DFT results

## Mg₅Ga₃ (Cmmm)
r2SCAN meta-GGA results
states at the Fermi level per eV per atom of its element (Ga 4s): 0.063
states at the Fermi level per eV per atom of its element (Ga 4p): 0.52

## FeRuPtAu5 (Pmm2)
PBEsol+DMFT results
largest lasting moment of a d shell in the paramagnet: 2.748 μB
largest instantaneous moment of a d shell: 2.898 μB

## CdGeAsP (I2₁2₁2₁)
r2SCAN+rVV10 results
formation energy: -0.14 eV/atom

## BaPt₃In₄ (R-3m)
r2SCAN meta-GGA results
permittivity at 633 nm (ε1): -13
permittivity at 633 nm (ε2): 19

## HfRu on ZnO(000-1)
r2SCAN meta-GGA results
interface energy: -1.48 J/m²

## AuZn₇ (Fm-3m)
r2SCAN meta-GGA results
plasma frequency: 8.84 eV
rms Fermi velocity: 11.8 ×10⁵ m/s
resistivity times mean free path: 8.07 ×10⁻¹⁶ Ω m²

## Y₄PTe₂S (P2/m)
r2SCAN+rVV10 results
volume: 25.2 Å³/atom

## Fe₇Ge (I4/mmm)
PET-OMat-S (machine-learned potential) results
formation energy: -0.05 eV/atom

## LaRh₂B₂N (I4/mmm)
r2SCAN meta-GGA results
nearest neighbours (B–N): 1.46 Å
nearest neighbours (Rh–B): 2.20 Å
nearest neighbours (La–N): 2.76 Å

## SrLa₅Zn₄ (P4/mmm)
r2SCAN meta-GGA results
volume: 30.5 Å³/atom

## Pt₃Si₂ (Cmcm)
r2SCAN meta-GGA results
states at Fermi level with spin-orbit coupling: 0.31 per eV per atom
cohesive energy with spin-orbit coupling: 5.58 eV/atom

## chalcopyrite ZnSiAs₂
Boltzmann equation in r2SCAN+rVV10 results
share of the lattice thermal conductivity that is tunnelling between modes at 300 K by the Boltzmann equation in r2SCAN: 0.71 %
ratio of the best direction's lattice thermal conductivity to the worst's at 300 K by the Boltzmann equation in r2SCAN: 1.11
lattice thermal conductivity in its worst direction at 300 K by the Boltzmann equation in r2SCAN: 21.35 W/(m K)
mean width of the phonons, as a share of their frequency, at 300 K by the Boltzmann equation in r2SCAN: 0.44 %
mean lattice thermal conductivity at 300 K by the Boltzmann equation in r2SCAN: 22.85 W/(m K)
observed: thermal conductivity = 14 W/(m K) (300 K)

## La₂Ir₂In (C2/c)
r2SCAN meta-GGA results
unscreened plasma energy of free electrons: 2.32 eV
least unscreened plasma energy over polarisations: 2.14 eV
lowest plasmon: 12.07 eV
sunlight absorbed by an opaque piece: 46 %
daylight through a 10 nm film: 26 %
width of hyperbolic range: 0.00 eV

## Ag₂HgSiTe₃Se (Cm), p-type transport
r2SCAN + spin-orbit coupling results
remark: The undoped crystal's own electrons and holes change the coefficient by 10 μV/K or more up to 10¹⁸ per cm³ at 600 K and up to 10¹⁹ at 900 K, and the second set's often at heavier doping and lower temperature too. Those values, of which some even have their sign reversed, hang on the gap, and on giving electrons and holes the same relaxation time. r2SCAN usually makes a gap too narrow. HSE06 gives these bands a gap of 0.83 eV
Seebeck coefficient at 900 K (doping 1e+18 per cm³): -111 μV/K
Seebeck coefficient at 900 K (doping 1e+19 per cm³): 271 μV/K
Seebeck coefficient at 900 K (doping 1e+20 per cm³): 241 μV/K
Seebeck coefficient at 900 K (doping 1e+21 per cm³): 114 μV/K

## GeSb₄S₇ (P-3m1)
r2SCAN+rVV10 results
mean electron effective mass: 0.29 m_e

## IrGa₂Al₆ (P-62m)
PET-OMat-S (machine-learned potential) results
elastic constant C44: 21.69 GPa
Poisson's ratio (Hill average): 0.340
longitudinal speed of sound in a polycrystal: 4.803 km/s
transverse speed of sound in a polycrystal: 2.363 km/s
elastic Debye temperature: 308.3 K